compound  symmetry  system  functional  remark  result  measured
C12H11NO2  P-1  -  r2SCAN+rVV10  -  calculated least direct gap 2.73 eV  -
Ca2Bi2O2S3  C2/m  -  r2SCAN + spin-orbit coupling  -  undoped Seebeck coefficient (900 K) -32 μV/K  -
ScHfAg2Sn2  P3m1  -  r2SCAN meta-GGA  -  bulk modulus 93 GPa  -
NiCo2Se4  Fd-3m  -  r2SCAN meta-GGA  -  permittivity at 633 nm (ε1) 1.2; permittivity at 633 nm (ε2) 21  -
R-Nb₂O₅  -  -  r2SCAN0  -  calculated least direct gap 5.64 eV; density 4.59 g/cm³; energy above competing phases -84 meV/atom  Nb2O5 (orthorhombic, Pbam): band gap = 3.5 eV; Nb2O5 (phase not stated): density = 4.47 g/cm³ (given as specific gravity)
MgO  Fm-3m  N on O's site next to Sc on Mg's site  HSE06 hybrid DFT  shallow levels aren't counted  highest stable charge 2 e; lowest stable charge 0 e  -
B1 Cs1 F4  Pnma, no. 62  n-type conduction  HSE06 + spin-orbit coupling  -  Seebeck coefficient at 600 K (doping 1e+18 per cm³) -505 μV/K; Seebeck coefficient at 600 K (doping 1e+19 per cm³) -310 μV/K; Seebeck coefficient at 600 K (doping 1e+20 per cm³) -133 μV/K  -
In2 Pd8 S1  P4/mmm, no. 123  -  r2SCAN meta-GGA  -  phonon energy below which half of the resistivity at 77 K lies 11 meV  -
Ba1 Cu9 Ge4  I4/mcm, no. 140  -  r2SCAN meta-GGA  -  shear modulus 60.4 GPa; Young's modulus 154 GPa; Poisson ratio 0.28; density 8.08 g/cm³; hydrostatic bulk modulus 114 GPa; universal anisotropy index 0.06  -
La1 Te3 Y1  Cmcm, no. 63  Zr_Y, in the growth that favours it most  r2SCAN+rVV10 with HSE06 band edges  -  formation energy with Fermi level in mid gap 0.07 eV  -
Co2 Mn1 Ni8  C2/m, no. 12  -  r2SCAN meta-GGA  -  states at the Fermi level 0.78 per eV per atom  -
Mn1 Pd12 Sc3  P4/mmm, no. 123  -  r2SCAN meta-GGA  -  states at the Fermi level 0.71 per eV per atom  -
Co1 Na6 Se4  P6₃mc, no. 186  at 300 K  r2SCAN meta-GGA  -  cubic forces at classical thermal displacements percent of harmonic 28; four phonon percent of heat carrying phonons scattering 13; tunnelling percent of conductivity 22  -
Ag8 In7 Pt1 Se8 Te8  P1, no. 1  -  r2SCAN+rVV10  -  formation energy -0.33 eV per atom  -
wurtz-stannite Cu₂MgSiSe₄  -  -  strained cells' levels (r2SCAN, without spin-orbit coupling)  -  electrons' deformation potential 5.8 eV  -
CrC  Fm-3m  -  r2SCAN meta-GGA  -  density of states within about 0.2 eV of the Fermi level 0.520 states/eV per atom; mean Fermi velocity 2.520 10⁵ m/s; spin polarisation near the Fermi level 75.36 %; largest spin moment on one atom 2.026 μB  -
C₁₅H₁₄N₂O₂S  P1̄, no. 2  -  HSE06 hybrid DFT  -  calculated band gap 3.10 eV  -
Ga1 P1 Pt5  P4/mmm, no. 123  (112) surface plane  r2SCAN meta-GGA  -  surface energy 1.47 J/m²  -
Br6 Ca1 Th1  Pmma, no. 51  hole carriers  r2SCAN + spin-orbit coupling  -  highest power factor over relaxation time (300 K) 4.4 ×10¹⁰ W/(m K² s); highest power factor over relaxation time (600 K) 7.9 ×10¹⁰ W/(m K² s); highest power factor over relaxation time (900 K) 10 ×10¹⁰ W/(m K² s)  -
Al5 Cu2 Ni2 Rh1  P4mm, no. 99  -  PET-OMat-S (machine-learned potential)  -  elastic constant C44 97.36 GPa; Poisson's ratio (Hill average) 0.329; longitudinal speed of sound in a polycrystal 5.941 km/s; transverse speed of sound in a polycrystal 3.003 km/s; elastic Debye temperature 428.3 K  -
thortveitite (Sc₂Si₂O₇)  -  -  r2SCAN meta-GGA  -  volume 11.5 Å³ per atom  volume = 11.47 Å³/atom (diffraction)
Fe9 Hf2 La1  R3̄m, no. 166  -  r2SCAN meta-GGA  -  field gradient Vzz (La) -8.05 ×10²¹ V/m²; field gradient's asymmetry (La) 0.00; quadrupole coupling size (La) 40.1 MHz; highest NQR line (La) 8.60 MHz; field gradient Vzz (Hf) 4.70 ×10²¹ V/m²; field gradient's asymmetry (Hf) 0.00  -
N2 S2 Sn1  C2/m, no. 12  n-type conduction  r2SCAN + spin-orbit coupling  -  highest power factor over relaxation time (300 K) 21 ×10¹⁰ W/(m K² s); highest power factor over relaxation time (600 K) 40 ×10¹⁰ W/(m K² s); highest power factor over relaxation time (900 K) 58 ×10¹⁰ W/(m K² s)  -
GaAl3InBP6  Cm  -  DFT (PBEsol)  -  volume 19.5 Å³ per atom  -